Simulation summary

We ran PET-MAD-S 1.6 (machine-learned potential) on orthorhombic ZrSiC2 [Pmn2_1] and found that its Voigt–Reuss–Hill shear modulus is 128.0 GPa, its isotropic Young's modulus in the Voigt–Reuss–Hill (VRH) scheme is 317.1 GPa, its Voigt-Reuss-Hill Poisson ratio ν_VRH is 0.239, its aggregate compressional wave velocity V_P is 8.621 km s⁻¹, its aggregate shear-wave velocity V_S is 5.049 km s⁻¹ and its Debye temperature from elastic wave velocities is 730.9 K.

We ran r²SCAN+rVV10 on monoclinic Ag5Si2Te7 [Cc] and found that its barycentre of the filled part of the Te 5p band referenced to the Fermi energy is -2.64 eV.

We ran r²SCAN+rVV10 on ZrTi2Te4 [C2/m] and found that its absolute value of the spin moment μ_S at the Zr site (SOC included) is 0.17 μ_B, its absolute value of the spin moment μ_S at the Ti site (SOC included) is 0.80 μ_B and its net μ_spin (SOC) is 1.63 μB per formula unit.

In the lab, MnGa2Se4 (I-4) shows an ordered moment of 4.8 μB (for Mn, neutron powder diffraction at 4.2 and 3 K). We ran HSE on defect chalcopyrite MnGa2Se4 (AFM ↑↓↑↓) and found that its maximum local spin moment is 4.437 μ_B and its relative total energy (ferromagnetic start = 0) is -1.728 meV per Mn atom.

When tetragonal CsKNpO4 [I4mm] is calculated with r²SCAN, the total magnetic moment per atom is 0.00 μB/atom.

When orthorhombic Y3ZnS [Pnma] is calculated with r²SCAN+rVV10, the V_zz(Zn) is 3.73 ×10²¹ V/m², the (V_xx − V_yy)/V_zz at the Zn site is 0.69, the magnitude of the Zn quadrupole coupling constant is 11.0 MHz, the highest pure quadrupole resonance frequency of zinc is 3.07 MHz, the V_zz(S) is 0.79 ×10²¹ V/m² and the (V_xx − V_yy)/V_zz at the S site is 0.79.

As measured, CaSi2 (C12, R-3m) has a density of 2.5 g/cm³. We ran rev-vdW-DF2 on 3R-CaSi2 [R-3m] and found that its ρ is 2.40 g/cm3, its formation energy with respect to competing phases is -16 meV per atom and its density of states at the Fermi level is 0.24 per eV per atom.

When rhombohedral SbAlPAs [R3m] is calculated with r²SCAN (remark: doubtful: it includes the strain energy of another functional's geometry), the formation energy per atom is 0.10 eV per atom.